| formula | space group | system | functional | remark | result | expt. |
|---|---|---|---|---|---|---|
| Ba2NiAgZn6 | Fm-3m | - | r²SCAN | - | formation energy -0.1 eV per atom | - |
| C14H11EuN2O11 | P-1 | - | HSE | - | calculated band gap 2.9 eV | - |
| Ac2NI3 | C2/m | - | r²SCAN+rVV10 | - | energy above hull 62 meV/atom; cohesive energy 4.58 eV/atom; density 6.49 g/cm³; formation energy with spin-orbit coupling -1.762 eV/atom | - |
| Ge5Sn | I-4m2 | - | r²SCAN | - | lowest optical phonon at the zone centre (negative if imaginary) 62.32 cm⁻¹; mean lattice thermal conductivity at 300 K 28.91 W/(m K); lattice thermal conductivity across the c axis at 300 K 31.16 W/(m K); lattice thermal conductivity along the c axis at 300 K 24.42 W/(m K); mean lattice thermal conductivity at 300 K with a single isotope of each element 31.75 W/(m K) | - |
| C6H10AuCl | P41 | - | r²SCAN+rVV10 | - | volume 10 Å³ per atom | volume = 10.99 Å³/atom (100 K, diffraction) |
| PbLaPaO2 | I4mm | - | HSE | - | calculated band gap 0.0 eV | - |
| LuScNb2O8 | I-4m2 | - | HSE06+BSE | doubtful | binding energy of the lowest direct exciton 0.488 eV; refractive index at 589 nm with excitons 2.148 | - |
| Sc3Ni2Ga7 | Cmmm | - | r²SCAN | - | absorption of a small sphere in water (400 to 700 nm) 16 μm²/μm³; absorption of a small sphere in water (700 to 1350 nm) 5.0 μm²/μm³ | - |
| KLuCr2O8 | P-3m1 | - | r²SCAN | - | calculated least direct gap 2.89 eV | - |
| post-perovskite CaPtO3 | - | hole carriers | r²SCAN + spin-orbit coupling | - | Seebeck coefficient at 600 K (doping 1e+18 per cm³) 826 μV/K; Seebeck coefficient at 600 K (doping 1e+19 per cm³) 628 μV/K; Seebeck coefficient at 600 K (doping 1e+20 per cm³) 429 μV/K; Seebeck coefficient at 600 K (doping 1e+21 per cm³) 230 μV/K | - |
| Ba3(SeO3)2Br2 | C2/c | - | HSE | - | calculated band gap 5.6 eV | - |
| YRhAu2(100) | I-4m2 | d_slab = 8.3 Å | HSE | - | surface ionization energy 3.7 eV | - |